Compound	Symmetry	System	lab value	Theory	Remark	Result
hexagonal Fe3Sn	-	-1.2% biaxial strain in the (0001) plane	-	PBEsol+DMFT	-	electronic specific heat coefficient 168.12 mJ/(mol K²)
Rh2CdIn3	No. 69	-	-	PBEsol+DMFT	-	electronic specific heat coefficient 7.500 mJ/(mol K²)
LuNi2B2C	I4/mmm	+0.5% uniaxial strain along [001]	LuNi2B2C (I4/mmm): Sommerfeld coefficient 20.58 mJ/(mol K²) (at low temperatures, by heat capacity in 9 T, on a polycrystal)	PBEsol+DMFT	-	electronic specific heat coefficient 9.912 mJ/(mol K²)
Y5RuAg4	P4/mmm	-	-	r²SCAN	-	distance to the convex hull 14 meV per atom; crystal binding energy relative to isolated atoms 4.18 eV/atom; density of states at the Fermi energy 0.62 per eV per atom; Sommerfeld constant without mass enhancement 14.7 mJ/(mol K²); D_calc 7.08 g/cm3
SrCdBi2	No. 139	-	density 8.35 g/cm³ (SrZnBi2 type, single crystal, X-ray density, X-ray diffraction)	r²SCAN+rVV10	-	distance to the convex hull 0.0 meV per atom; crystal binding energy relative to isolated atoms 2.69 eV/atom; density of states at the Fermi energy 0.19 per eV per atom; Sommerfeld constant without mass enhancement 1.84 mJ/(mol K²); D_calc 8.29 g/cm3; ΔE_f with SOC -0.585 eV/atom
Rb2CePaSe4	No. 10	-	-	r²SCAN+rVV10	-	distance to the convex hull 25 meV per atom; crystal binding energy relative to isolated atoms 4.73 eV/atom; density of states at the Fermi energy 0.39 per eV per atom; Sommerfeld constant without mass enhancement 7.36 mJ/(mol K²); D_calc 5.54 g/cm3; ΔE_f with SOC -1.761 eV/atom
CuAgRhI6	R3	-	-	PBEsol+DMFT	-	electronic specific heat coefficient 28.026 mJ/(mol K²)
CaPaF6	No. 225	-	-	self-consistent phonons (a learned potential corrected by r²SCAN, on DFT's structure as the potential relaxed it when warm)	-	minimum T with no imaginary phonon modes (SCPH + r²SCAN-corrected MLIP) 0.0 K; anharmonicity measure σ^A at 300 K without zero-point motion (SCPH, r2SCAN-corrected potential) 0.30; lowest static phonon frequency among unit-cell-doubling modes at 300 K from SCPH using an r²SCAN-corrected interatomic potential 30 cm^-1; static frequency of the lowest-lying zone-centre optic mode at 300 K by SCPH with an interatomic potential corrected to the r2SCAN level 33 cm^-1; minimum static SCPH frequency in the supercell at 300 K with a machine-learned potential corrected to r2SCAN 22 cm^-1; lattice vibrational entropy at T = 300 K (SCPH, ML force field corrected to r2SCAN) 253.6 J/(mol K)
TiBiS2	No. 187	-	-	PBEsol+DMFT	-	electronic specific heat coefficient 12.468 mJ/(mol K²)
SrCuTeO6	No. 149	-	-	PBEsol+DMFT	-	electronic specific heat coefficient 13.815 mJ/(mol K²)
FrHPo	No. 38	-	-	r²SCAN+rVV10	-	distance to the convex hull 14 meV per atom; density of states at the Fermi energy 0.47 per eV per atom; Sommerfeld constant without mass enhancement 3.36 mJ/(mol K²); D_calc 6.36 g/cm3; ΔE_f with SOC -0.570 eV/atom
a-Si0.63Al0.37O1.23N0.39	-	-	-	r²SCAN+rVV10	a learned potential made the glass	vibrational entropy at 300 K 1.53 k_B per atom; energy of zero-point motion 102 meV per atom
Au3SnBi3	No. 148	-	-	r²SCAN+rVV10	-	distance to the convex hull 94 meV per atom; crystal binding energy relative to isolated atoms 3.17 eV/atom; density of states at the Fermi energy 0.41 per eV per atom; Sommerfeld constant without mass enhancement 6.86 mJ/(mol K²); D_calc 12.16 g/cm3; ΔE_f with SOC 0.066 eV/atom
Sr2CaPtSbTe2	No. 194	-	-	r²SCAN, harmonic	-	ω_upper/ω_lower of the lowest phonon gap (r2SCAN, 1 if none) 1; phonon zero-point energy computed with the r2SCAN functional 19.6 meV per atom; vibrational entropy S_vib at 298 K (r2SCAN) 313.6 J/(mol K)
iron(111) surface (Fe)	No. 225	11.8 Å film	-	PBEsol+DMFT	-	electronic specific heat coefficient 10.72 mJ/(mol K²)
Pb5ZrTi4O15	Cmm2	-	-	r²SCAN	-	constant-volume heat capacity at 50 K 125 J/(mol K); constant-volume heat capacity at 100 K 255 J/(mol K); constant-volume heat capacity at 200 K 425 J/(mol K); constant-volume heat capacity at 298 K 505 J/(mol K); constant-volume heat capacity at 600 K 588 J/(mol K); constant-volume heat capacity at 1000 K 610 J/(mol K)
Bi2Hg3S2Cl8	No. 12	-	-	r²SCAN+rVV10	-	entropy of lattice vibrations at 50 K 122 J/(mol K); entropy of lattice vibrations at 100 K 270 J/(mol K); entropy of lattice vibrations at 200 K 482 J/(mol K); entropy of lattice vibrations at 298 K 620 J/(mol K); entropy of lattice vibrations at 600 K 874 J/(mol K); entropy of lattice vibrations at 1000 K 1064 J/(mol K)
Pt3Ag5	R-3m	-	-	r²SCAN	-	distance to the convex hull 16 meV per atom; crystal binding energy relative to isolated atoms 3.97 eV/atom; density of states at the Fermi energy 0.40 per eV per atom; Sommerfeld constant without mass enhancement 7.44 mJ/(mol K²); D_calc 14.33 g/cm3; ΔE_f with SOC -0.034 eV/atom
cobalt monosilicide (CoSi)	No. 14	-	CoSi (P213): heat capacity 44.335 J/(mol K) (298.15 K)	r²SCAN, harmonic, at constant volume	-	r2SCAN harmonic phonon heat capacity at 298 K 41.8 J/(mol K)
MoAu3P2	Pm	-	-	PET-MAD, harmonic, on a structure that the potential relaxed and DFT didn't	-	upper-to-lower edge frequency ratio of the lowest phonon band gap (machine-learning potential, 1 if no gap) 1.04; MLIP zero-point energy E_ZPE 33.6 meV per atom; S_vib (298 K, MLIP) 219.6 J/(mol K)
amorphous As50Sn15Sb5Te30	-	-	-	r²SCAN+rVV10	a learned potential made the glass	vibrational entropy at 300 K 5.40 k_B per atom; energy of zero-point motion 21.9 meV per atom
VWN2	P-62m	-	-	r²SCAN	-	average linear CTE at 300 K 4.821 10⁻⁶/K; thermodynamic Grüneisen parameter γ_th at 300 K 1.695; constant-pressure heat capacity at 300 K 74.16 J/(mol K); absolute entropy at 298.15 K 60.64 J/(mol K)
Li4RhSbO6	No. 5	-	-	r²SCAN	-	entropy of lattice vibrations at 50 K 7 J/(mol K); entropy of lattice vibrations at 100 K 35 J/(mol K); entropy of lattice vibrations at 200 K 119 J/(mol K); entropy of lattice vibrations at 298 K 198 J/(mol K); entropy of lattice vibrations at 600 K 378 J/(mol K); entropy of lattice vibrations at 1000 K 523 J/(mol K)
ZnCoF6	No. 148	-	-	r²SCAN+U	-	constant-volume heat capacity at 50 K 25.6 J/(mol K); constant-volume heat capacity at 100 K 71.2 J/(mol K); constant-volume heat capacity at 200 K 132.0 J/(mol K); constant-volume heat capacity at 298 K 160.8 J/(mol K); constant-volume heat capacity at 600 K 188.0 J/(mol K); constant-volume heat capacity at 1000 K 195.2 J/(mol K)